AlCe [Cmcm, orthorhombic] / r²SCAN / saturation magnetic polarisation J_s 0.26 T / spin polarization at E_F 55 %; vs expt.: saturation moment per atom = 0.8 μB (in a saturating field, 2 K, magnetisation at 140 kOe)
Ag₀.₅Cu₀.₅InSe₂ [I-42d, tetragonal], random alloy / HSE / calculated E_gap 0.8 eV; vs expt.: Ag0.5Cu0.5InSe2 (alloy, I-42d): band gap = 1.09 eV (film, 300 K, optical transmission)